Sr6YAl(BO3)6 in R-3, Zr on Y's site, in the growth that favours it most
functional: r2SCAN with HSE06 band edges
defect formation energy with E_F halfway between the VBM and CBM: -0.85 eV

ordered In0.5Ga0.5As0.5Sb0.5 in Pmm2, neutral As self-interstitial, simulation box of 24 atoms
functional: hybrid DFT (HSE06)
calculated E_LUMO − E_HOMO: 0.000 eV

CdS (cadmium sulfide) in P6_3mc, S on the Cd site, 2b site (1/3, 2/3, 0.25)
functional: r2SCAN+rVV10 with HSE06 band edges
PL FWHM (300 K, electron capture, initial charge +1): 0.41 eV

Cu2V6O15 in P-1
functional: r2SCAN+U
Bader volume averaged over Cu sites: 13.5 Å3
Bader volume averaged over V sites: 6.8 Å3
Bader volume averaged over O sites: 13.2 Å3

W2OsGa in P4/nmm
functional: DFT (r2SCAN)
shear modulus: 118 GPa
elastic modulus: 309 GPa

ordered Rb0.5K1.5TeO3 in P-3
functional: DFT (r2SCAN)
effective hole mass parallel to the ab plane: 6.2 m₀
m_h* (∥ c): 2.5 m₀

Pd2AlBi in P4/mmm
functional: DFT (r2SCAN)
principal EFG component V_zz at the Pd site: -1.79 ×10²¹ V/m²
Pd quadrupolar asymmetry parameter η_Q: 0.00
absolute value of eQV_zz/h at the palladium nucleus: 28.6 MHz
highest nuclear quadrupole resonance frequency of palladium: 8.58 MHz
principal EFG component V_zz at the Al site: 0.94 ×10²¹ V/m²
Al quadrupolar asymmetry parameter η_Q: 0.00

Ti4Co3Cu in Pmmm, [100]–[010] shear strain: +1.5%
functional: EAM (force field)
remark: without LO-TO splitting
highest phonon wavenumber at q = 0 (without LO–TO splitting): 306 cm^-1

C12HNF10 in C2
functional: r2SCAN+rVV10
absolute value of eQV_zz/h at the nitrogen nucleus: 5.65 MHz
highest nuclear quadrupole resonance frequency of nitrogen: 4.57 MHz

Mg2SiO4 (magnesium orthosilicate) in Imma
functional: DFT-PBEsol
remark: without LO-TO splitting
highest phonon wavenumber at q = 0 (without LO–TO splitting): 764 cm^-1
experiment: Mg2SiO4 (Fd-3m): highest zone-centre phonon = 834 cm⁻¹ (Raman)

YAgAl in Imm2
functional: WC
near-Fermi-level density of states (DOS, window half-width ≈ 0.2 eV): 0.544 states/eV per atom

BaCr(BO3)2 in P-1
functional: r2SCAN+U shifted to the HSE06 gap
calculated E_onset − E_g: 0.13 eV
optical absorption edge at 10 μm⁻¹ (direct transitions only): 1.93 eV
theoretical maximum power conversion efficiency of a 0.5 μm thick solar cell from direct absorption: 22.9 %

SiO2(10-10) [P3_221]/Sr3SiO5(110) [P4/ncc] junction
functional: r2SCAN+rVV10
shortest interfacial contact distance: 1.59 Å

ZrSi2-type hafnium disilicide
functional: DFT (r2SCAN)
cell volume per atom: 16.2 A^3/atom
experiment: volume = 16.23 Å³/atom (diffraction)

BaPt3Au2(20-21) in P6/mmm
functional: DFT (r2SCAN)
E_surf: 1.23 J m⁻²

Os2Se5 in C2/m
functional: MACE-MPA-0 (machine-learned potential)
remark: without LO-TO splitting
highest phonon wavenumber at q = 0 (without LO–TO splitting): 343 cm^-1